Calculated properties

Within r2SCAN meta-GGA, the (201) surface of GaP in P42/mnm is found to have an E_surf of 0.79 J/m^2. When GaP (zinc-blende, F-43m) is measured, the surface energy is 1.9 J/m² ((110) face).
Within r2SCAN meta-GGA, tetragonal Ag2HgO4 in I4_1/a (remark: doubtful: two programs disagree under PBEsol) is found to have a CBM effective mass of 2.32 m_e.
monoclinic CaHfSiO5 in C2/c was studied in MACE-MPA-0 (machine-learned potential), where its formation enthalpy equals -3.39 eV per atom.
triclinic Zn7Ga3 in P-1 was studied in r2SCAN meta-GGA, where its DOS at EF equals 0.24 per eV per atom.
tetragonal BaIn6Sn2 in P4/mmm was studied in r2SCAN meta-GGA, where its elastic modulus c11 equals 39.8 GPa, its elastic modulus c12 equals 36.1 GPa, its elastic modulus c13 equals 34.6 GPa, its elastic modulus c33 equals 47.5 GPa, its elastic modulus c44 equals 5.9 GPa and its elastic modulus c66 equals 10.5 GPa.
Within r2SCAN+rVV10, ErSCl in Pmmn (at 300 K) is found to have a lattice thermal conductivity κL of an individual 100 nm crystallite along the a axis of 5.3 W/(m K), a b-axis lattice thermal conductivity of a single 100 nm grain of 5.0 W/(m K) and an intragranular κ_lat along the c axis (grain size 100 nm) of 0.58 W/(m K).
I-42d AgInS2(101) on I41/amd ZrSiO4(100) was studied in r2SCAN+rVV10, where its work of separation W_sep equals 0.523 J/m^2, its closest atomic contact across the interface equals 2.22 Å and its interface dipole barrier equals 0.420 eV.
orthorhombic SrIn6Sn in Cmmm was studied in r2SCAN meta-GGA, where its density of states at the Fermi level with spin-orbit coupling equals 0.48 per eV per atom.
Within r2SCAN with HSE06 band edges, substitutional chlorine on the oxygen site in monoclinic Ti(SeO3)2 in P2_1/c (lattice site 4e (0.1, 0.05, 0.75), growth environment where the defect forms most readily) (remark: further charges may be stable) is found to have a midgap formation energy of 0.98 eV.
Within HSE06 hybrid DFT, the magnesium self-interstitial in orthorhombic SrMgGe in Pnma (remark: further charges may be stable) is found to have a (2+/+) CTL above the VBM of 0.37 eV, a (2+/+) CTL below the CBM of 0.02 eV, a (+/0) CTL above the VBM of 0.39 eV and a donor ionization energy (+/0) of 0.00 eV.
Within r2SCAN meta-GGA, orthorhombic Cs3VO4 in Pmmn is found to have a formation enthalpy of -2.35 eV per atom.
Within HSE06 hybrid DFT, hexagonal SrCu3 in P6_3/mmc (remark: doubtful: it includes the strain energy of another functional's geometry) is found to have a formation enthalpy of -0.05 eV per atom.
Within r2SCAN meta-GGA, cubic TiV3 in Fm-3m is found to have a cell volume per atom of 14.9 Å³/atom.
monoclinic MgBeSe2 in Cm was studied in r2SCAN+D3(BJ)-ATM, where its hole conductivity effective mass (directional harmonic mean) equals 0.517 m_e.
rhombohedral Rb2Ni3RhF12 in R-3m was studied in HSE06 hybrid DFT, where its calculated Eg (one spin channel) equals 4.61 eV.
rhombohedral Ni3B in R-3c was studied in r2SCAN meta-GGA, where its cell volume per atom equals 9.8 Å³/atom. Experiment gives Ni3B (Pnma) a volume of 9.48 Å³/atom (293 K, diffraction).
LaCo2Al10 in Cmcm was studied in r2SCAN meta-GGA, where its per-atom electron population of the occupied La(5d) states equals 2.7, its normalized first moment of the occupied La 5d projected density of states about EF equals -3.10 eV, its per-atom electron population of the occupied La(4f) states equals 0.2, its normalized first moment of the occupied La 4f projected density of states about EF equals -1.85 eV, its per-atom electron population of the occupied Co(3d) states equals 8.1 and its normalized first moment of the occupied Co 3d projected density of states about EF equals -2.09 eV.
Within HSE06 hybrid DFT, substitutional phosphorus on the sulfur site in rhombohedral NaLuS2 in R-3m (remark: further charges may be stable) is found to have a (3+/+) CTL above the VBM of 0.52 eV, a (3+/+) CTL below the CBM of 2.76 eV, a (+/0) CTL above the VBM of 0.82 eV, a donor ionization energy (+/0) of 2.46 eV, an acceptor ionization energy (0/-) of 1.15 eV and a (0/-) CTL below the CBM of 2.13 eV.
Within r2SCAN meta-GGA, the Mo 3d core level of Y2MoO6 in C2/c (reference: molybdenum, in space group 229) is found to have a VBM-referenced binding energy (BE) of 230.92 eV, a binding energy shift ΔEB of 3.02 eV, an initial-state term of the binding energy shift ΔEB of 1.35 eV and a core-hole screening contribution to the binding energy shift of 1.67 eV.
Within DFT (PBEsol), V2CoOs in P4/mmm is found to have a density ρ of 11.53 g/cm^3, an average nearest-neighbor distance ⟨dNN⟩ of 2.542 Å, a mean separation ⟨d⟩ between cobalt and its 8 closest neighbors of 2.542 Å and a mean separation ⟨d⟩ between osmium and its 8 closest neighbors of 2.542 Å.
CaFe2O4-type BaDy2O4 was studied in r2SCAN meta-GGA, where its minimum Dy–O interatomic distance equals 2.25 Å and its minimum Ba–O interatomic distance equals 2.71 Å.
Within r2SCAN+rVV10, dolomite-type MgCd(CO3)2 is found to have a formation enthalpy of -1.91 eV per atom.
Within r2SCAN meta-GGA, the (100) surface of TiMoCu in P4/nmm (ending in TiMoCu over TiMoCu) is found to have a Δz of surface Ti (positive away from the slab center) of -0.10 Å, a Δz of surface Mo (positive away from the slab center) of -0.13 Å and a Δz of surface Cu (positive away from the slab center) of -0.07 Å.
Within r2SCAN meta-GGA, tetragonal SrRuPdGe2 in I-4m2 is found to have a G of 56.6 GPa, a Young's modulus (Y) of 140 GPa, a Poisson ratio (ν) of 0.23, a density ρ of 7.54 g/cm^3, a K of 81.4 GPa and an elastic anisotropy (universal index) of 0.66.
Within DFT-LDA, wurtzite MgTe (uniaxial [11-20] strain of -2%) is found to have a lowest ω_opt(Γ) (< 0 if imaginary) of 34.90 1/cm, an average high-frequency dielectric constant of 5.624 and a directionally averaged long-wavelength refractive index of 2.372.
Valence-band holes in hexagonal CaMg2(SO4)3 in P6_3/m was studied in HSE06 + SOC (remark: The holes are so heavy that they may hop rather than move in bands, which the calculation assumes), where its (S²σ/τ)_max at T = 300 K equals 5.9 ×10¹⁰ W/(m K² s), its (S²σ/τ)_max at T = 600 K equals 6.2 ×10¹⁰ W/(m K² s) and its (S²σ/τ)_max at T = 900 K equals 5.9 ×10¹⁰ W/(m K² s).
Within HSE06 hybrid DFT, monoclinic ordered Mg0.6Zn0.4O in C2/m is found to have a lowest ω_opt(Γ) (< 0 if imaginary) of 139.9 1/cm.
Within r2SCAN+rVV10, rhombohedral KTl2AsCl6 in R-3 is found to have a Vzz at the K nucleus of 1.66 ×10²¹ V/m², an electric field gradient asymmetry η at the potassium nucleus of 0.00, a magnitude of the K quadrupole coupling constant of 2.42 MHz, a highest pure quadrupole resonance frequency of potassium of 1.21 MHz, a Vzz at the Tl nucleus of 2.16 ×10²¹ V/m² and an electric field gradient asymmetry η at the thallium nucleus of 0.00.
Within r2SCAN+rVV10, amorphous In0.4Sn0.29Ge0.19Zn0.12O1.68 (remark: a learned potential made the glass) is found to have a Cahill-Watson-Pohl minimum thermal conductivity at T = 300 K of 0.89 W/(m K), a Cahill–Pohl κ_min(T → ∞) of 0.99 W/(m K), a longitudinal sound speed cL of 4.81 km/s and a transverse sound velocity of 2.48 km/s.
Within PBEsol+DMFT, tetragonal BaPd2Sb2 in I4/mmm is found to have a largest screened d-shell local moment in the paramagnetic phase of 0.021 Bohr magnetons, a max. instantaneous d moment of 0.652 Bohr magnetons and a m*/m_band of 1.014.
Ruddlesden–Popper Ca3Mn2O7 in Cmc2_1 was studied in r2SCAN meta-GGA, where its G equals 86 GPa and its Young's modulus (Y) equals 221 GPa.
Within r2SCAN+rVV10 shifted to the HSE06 gap, monoclinic Cs2Li2NpS4 in C2/m is found to have a long-wavelength index of refraction of 2.10, an ion-clamped dielectric constant of 4.41, an optical constant n at 589 nm of 2.19, a static electronic birefringence of 0.099, a birefringence Δn at 589 nm of 0.127 and an Abbe number Vd of 15.